Simulation summary

GaZn4Ni5 in P4/mmm; r2SCAN; shear modulus 61.6 GPa; Young's modulus E 165 GPa; Poisson ratio 0.34; calculated density 8.91 g/cm3; bulk modulus B 171 GPa; universal elastic anisotropy (A_U) 4.1
AgPtCa in Imma; r2SCAN; real permittivity ε′ at 633 nm -6.7; imaginary relative permittivity (2nk) at 633 nm 13
WAmO4 in C2/c; HSE06; calculated smallest direct band-gap energy E_g,dir 0.92 eV
3R-MoSe2 in R3m; rVV10; calculated energy gap 0.80 eV; vs experiment: MoSe2 (R3m): optical gap = 1.54 eV (nanostructure, 1 layer, photoluminescence)
GaF3 in Cmcm; r2SCAN; ΔE_hull 10 meV per atom; energy of cohesion 4.26 eV/atom; calculated density 3.90 g/cm3; vs experiment: GaF3 (R-3c): cohesive energy = 4.35 eV per atom (heats of formation), density = 4.47 g/cm³ (298 K)
Ga4SiO8 in C2/m, N on the O site, most favourable growth environment for this defect, position 4i, (x, y, z) = (0.35, 0, 0.54); r2SCAN with HSE06 band edges; defect formation energy ΔH_D,q (q = 0, E_F = E_V) 2.74 eV; defect formation energy ΔH_D,q (q = -1, E_F = E_V) 4.43 eV
Hf2MoCo in P4/mmm; r2SCAN; ρλ product along the least favorable axis 23.6 ×10⁻¹⁶ Ω m²
UAlLaO6 in P-31c; HSE06; calculated smallest direct band-gap energy E_g,dir 3.74 eV; calculated band gap in the presence of spin-orbit coupling 3.54 eV; calculated SOC-corrected minimum direct gap 3.56 eV
Bi4Si3O12 in I-43d; r2SCAN; average self-force constant of Bi 222 N/m; average self-force constant of Si 697 N/m; average self-force constant of O 264 N/m
RuMn2V3 in P4/mmm; r2SCAN; reflectance at 450 nm 51 %; reflectance at 550 nm 53 %; reflectance at 633 nm 55 %; reflectance at 650 nm 55 %
Al3Ga2InAs6 in P3m1, biaxially strained by +4.5% in the (0001) plane; r2SCAN; lowest Γ-point phonon frequency excluding acoustic modes (imaginary reported as negative) 36.64 cm⁻¹
Ca2MgC3O9 in P31c; G₀W₀@r2SCAN; calculated G0W0 band gap 8.54 eV
kesterite Cu2ZnGeS4 in I-4, F on S's site, in the growth that favours it most; r2SCAN with HSE06 band edges (remark: further charges may be stable); defect formation energy with E_F halfway between the VBM and CBM 1.42 eV
HfCr2Sr3O9 in C2; r2SCAN+U; Cr–O nearest-neighbor distance 1.87 Å; Hf–O nearest-neighbor distance 2.03 Å; Sr–O nearest-neighbor distance 2.68 Å
In3Pd3Mg in R-3m; r2SCAN; Pd 4d PDOS at E_F (states/eV/Pd atom) 0.23; In 5s PDOS at E_F (states/eV/In atom) 0.090; In 5p PDOS at E_F (states/eV/In atom) 0.46
a-Si-Al-O (cation ratio Si:Al = 87:13); r2SCAN+rVV10 (remark: a learned potential made the glass); mass density (ρ) 2.290 g/cm3; elastic modulus 73.540 GPa; average coordination number of the cations 4.020; average bond distance 1.635 Å; formation energy E_f -2.977 eV/atom
C12H24MnN6O2S4 in P2_1/c; PBEsol+DMFT; largest lasting magnetic moment of any d shell in the paramagnetic regime 4.780 μ_B; maximum short-time (τ = 0) d-shell moment 4.803 μ_B
MgCu2GeSe4 in I-42m, at 300 kelvin; r2SCAN; lattice contribution to the thermal conductivity along a within one grain of size 100 nm 2.5 W/m-K; intragrain lattice thermal conductivity along b for a grain size of 100 nm 2.5 W/m-K; lattice thermal conductivity along the c axis within a single 100 nm grain 1.9 W/m-K
Sc2NiGeSi in C2/m; r2SCAN; Curie temperature 139 K; mean-field transition temperature T_MF 217 K; Curie–Weiss temperature 217 K; spin wave (SW) bandwidth W_SW 276 meV
CrInSr3O6 in R-3c, neutral Sr monovacancy, strontium chemical potential at its upper limit; r2SCAN+U; change in net magnetic moment 0.0 μ_B
AgYLaCa in P4mm; r2SCAN; bare plasma frequency ω_pl 2.06 eV; rms Fermi velocity ⟨v_F²⟩^(1/2) 2.41 ×10⁵ m/s; ρλ 31.3 ×10⁻¹⁶ Ω m²; minimum plasma frequency 1.34 eV; maximum plasma frequency 2.34 eV; ρ_0λ along the best axis 25.2 ×10⁻¹⁶ Ω m²
Cu10Hg3Zn2Sn5S20 in C2, (20-1) surface, ending in CuS (out of CuS2) over Sn, CuS2 and Hg, from the bulk band edges; HSE06; surface electron affinity χ 4.87 eV
Lu/SiGe (110) contact; r2SCAN; interfacial energy per unit area (γ_int) -2.49 J/m²
CuBi3SrS6 in Pmc2_1; HSE06; calculated smallest direct band-gap energy E_g,dir 1.50 eV; calculated band gap in the presence of spin-orbit coupling 0.96 eV; calculated SOC-corrected minimum direct gap 0.97 eV